Simulation summary

formula & symmetry & functional & average volume per atom [Å3/atom] & observed \\
\hline
AgBiSe2 & P21/m & r2SCAN+rVV10 & 27 & AgBiSe2 (R-3m): volume 24.77 Å³/atom (diffraction) \\